DFT results

Calculations on Ga3Al4P6Sb in R3m with HSE yield a theoretical largest E_g near the Fermi energy of 0.463 eV and a theoretical HOMO-LUMO energy gap ΔE_HL of 0.463 eV. Calculations on the V_O[0] defect (4-fold site) in Ba3SiO5 in P-43m (calculated in a cell of 36 atoms) with optB86b-vdW yield a theoretical largest E_g near the Fermi energy of 2.110 eV and a theoretical HOMO-LUMO energy gap ΔE_HL of 2.110 eV. Calculations on the Al_Ga defect in β-CuGaO2 (12.5% Al doping) with MS0 yield a theoretical largest E_g near the Fermi energy of 0.248 eV and a theoretical HOMO-LUMO energy gap ΔE_HL of 0.248 eV. Measurements on undoped CuGaO2 (Pna21) find a band gap of 1.47 eV (powder, diffuse reflectance absorption edge). Calculations on the Li_i[0] defect in ScIn2CrS6 in R3 (calculated in a cell of 40 atoms) with r2SCAN+rVV10 yield a theoretical largest E_g near the Fermi energy of 1.629 eV and a theoretical HOMO-LUMO energy gap ΔE_HL of 0.000 eV. Calculations on the Zn_Li defect in LiNbO2 in P63/mmc (1 of 8 replaced) with HSE yield a theoretical largest E_g near the Fermi energy of 2.006 eV and a theoretical HOMO-LUMO energy gap ΔE_HL of 0.000 eV. Calculations on a neutral As vacancy (site 2 of 4) in Ga2AlAs3 in R3 (48-atom cell) with HSE yield a theoretical largest E_g near the Fermi energy of 0.865 eV and a theoretical HOMO-LUMO energy gap ΔE_HL of 0.000 eV. Calculations on the Bi_P defect (site 1 of 3) in alpha-Zn3P2 (1 of 16 replaced) with HSE yield a theoretical largest E_g near the Fermi energy of 0.797 eV and a theoretical HOMO-LUMO energy gap ΔE_HL of 0.797 eV. Measurements on undoped Zn3P2 (P42/nmc) find a band gap of 1.5 eV. Calculations on the W_Sb defect in Li3SbS4 in I-42m (1 of 8 replaced) with r2SCAN-L yield a theoretical largest E_g near the Fermi energy of 2.001 eV and a theoretical HOMO-LUMO energy gap ΔE_HL of 0.326 eV. With SCAN0, we obtain for the Co_Ga defect in CaGaAlS4 in C2/c (1 of 6 replaced) (remark: doubtful: the step to a band edge, which was taken from another method's bands, may not hold here) a theoretical largest E_g near the Fermi energy of 2.319 eV. Calculations on a neutral W vacancy (next to 3 S and 3 Se) in a sheet of W2SnS4Se2 (27-atom cell) with DFT-LDA yield a theoretical largest E_g near the Fermi energy of 0.353 eV and a theoretical HOMO-LUMO energy gap ΔE_HL of 0.353 eV. Calculations on the Hg_In defect (site 1 of 2) in RbAcIn2Br6 in R3 (1 of 6 replaced) with HSE yield a theoretical largest E_g near the Fermi energy of 2.715 eV, a theoretical HOMO-LUMO energy gap ΔE_HL of 0.885 eV, a total spin moment m_s of the cell of 1 μB and a maximum local spin moment of 0.413 μB. Calculations on the V_Al[0] defect in ordered In0.25Ga0.25Al0.5N in I-42m (calculated in a cell of 32 atoms) with HSE yield a theoretical largest E_g near the Fermi energy of 0.986 eV, a theoretical HOMO-LUMO energy gap ΔE_HL of 0.000 eV, a total spin moment m_s of the cell of 1 μB and a maximum local spin moment of 0.211 μB.